HSE gives MnHg3Se4 [P-43m] (spins alternating (110) planes) a total magnetic moment per atom of 0.00 μB/atom.
r2SCAN+rVV10 gives Ba7AgGa5Se15 (barium silver gallium selenide) [P31c] a total magnetic moment per atom of 0.00 μB/atom.
r²SCAN gives YTi27V26C54 [P-3m1] a total magnetic moment per atom of 0.00 μB/atom.
HSE predicts that the Co-Pt-Al compound CoPtAl2 [Pmc2_1] (keeping the CoCuAl2 lattice) has a total magnetic moment per atom of 0.32 μB/atom.
r²SCAN predicts that the Rb-Au-Sn compound Rb4Au7Sn2 [R-3m] has a total magnetic moment per atom of 0.00 μB/atom.
GGA-PBEsol predicts that FeNi5P (iron nickel phosphide) [P4/mmm] has a total magnetic moment per atom of 0.67 μB/atom.
GGA-PBEsol gives the Co-Pt-Cu compound Co3Pt4Cu5 [P3m1] (keeping the Co3Ag4Cu5 lattice) a total magnetic moment per atom of 0.48 μB/atom.
r²SCAN gives BiAlO3 (bismuth aluminum oxide) [P-1] a total magnetic moment per atom of 0.00 μB/atom.
rev-vdW-DF2 predicts that ZrNbFe4Sn2 [P4/mmm] has a total magnetic moment per atom of 0.00 μB/atom.
r²SCAN gives the Ca-Al compound Ca3Al [Cmcm] a total magnetic moment per atom of 0.06 μB/atom.
r2SCAN+U predicts that KCaCeBr6 (potassium calcium cerium bromide) [P-31c] has a total magnetic moment per atom of 0.11 μB/atom.
r²SCAN gives L10 NiPt a total magnetic moment per atom of 0.65 μB/atom. Experiment gives Ni0.5Pt0.5 (alloy, Fm-3m) a saturation moment per atom of 0.22 μB (average moment per atom).
r²SCAN predicts that Y6SbO12 [R-3] has a total magnetic moment per atom of 0.05 μB/atom.
r²SCAN predicts that the Pd-Pt-Zn compound Pd12Pt3Zn [P4/mmm] has a total magnetic moment per atom of 0.25 μB/atom.
r²SCAN gives Fe3CoCr8O16 (iron cobalt chromium oxide) [P-4m2] a total magnetic moment per atom of 0.32 μB/atom.
r²SCAN predicts that Pa2N2Po [I4/mmm] has a total magnetic moment per atom of 0.40 μB/atom.
BEEF-vdW gives Sc3RhCo2 [I4/mmm] (at 4.5 GPa) a total magnetic moment per atom of 0.04 μB/atom.
TPSS gives CrMoSi4C6 [P3m1] a total magnetic moment per atom of 0.17 μB/atom.
r2SCAN+rVV10 predicts that CuNb2S4 (copper niobium sulfide) [P3m1] has a total magnetic moment per atom of 0.02 μB/atom.
LAK gives Mn2SiMoC4 [P3m1] a total magnetic moment per atom of 0.80 μB/atom.
r2SCAN+rVV10 predicts that K3Bi2NpS6 (potassium bismuth neptunium sulfide) [C2/m] has a total magnetic moment per atom of 0.00 μB/atom.
GGA-PBEsol predicts that the Y-Co-In compound Y3Co3In [Cmcm] (remark: doubtful: two programs disagree under PBEsol) has a total magnetic moment per atom of 0.11 μB/atom.
GGA-PBEsol gives UAuSb2 [P4/nmm] (remark: not the ground state) a total magnetic moment per atom of 0.59 μB/atom. As measured, it has a saturation moment per atom of 0.2 μB (1.9 K, spontaneous magnetization).
HSE predicts that B2 HfRu has a total magnetic moment per atom of 0.00 μB/atom.
r2SCAN+rVV10 gives Rb2GdP2S7 [C2] a total magnetic moment per atom of 0.58 μB/atom.
r2SCAN+rVV10 gives VSe5 (vanadium selenide) [Cmcm] a total magnetic moment per atom of 0.00 μB/atom.
GGA-PBEsol predicts that MnCoFe2Al8 [P4/mmm] (2 + 2 superlattice) has a total magnetic moment per atom of 0.11 μB/atom.
r2SCAN+U+rVV10 predicts that NbVCl6 (niobium vanadium chloride) [P-31m] has a total magnetic moment per atom of 0.25 μB/atom.
r2SCAN+rVV10 gives GeAs2Se5 [P21] a total magnetic moment per atom of 0.00 μB/atom.
r²SCAN predicts that K3NaBe2F8 (potassium sodium beryllium fluoride) [P-3m1] has a total magnetic moment per atom of 0.00 μB/atom.
r²SCAN gives the Mg-Fe-Pt compound Mg3FePt12 [P4/mmm] a total magnetic moment per atom of 0.00 μB/atom.
HSE gives dolerophanite (copper oxysulfate) (remark: in its own antiferromagnetic order) a total magnetic moment per atom of 0.00 μB/atom. When CuS0.5O2.5 (alloy, C2/m) is measured, the saturation moment per atom is 0.0575 μB (along b, 1.5 K, neutron diffraction).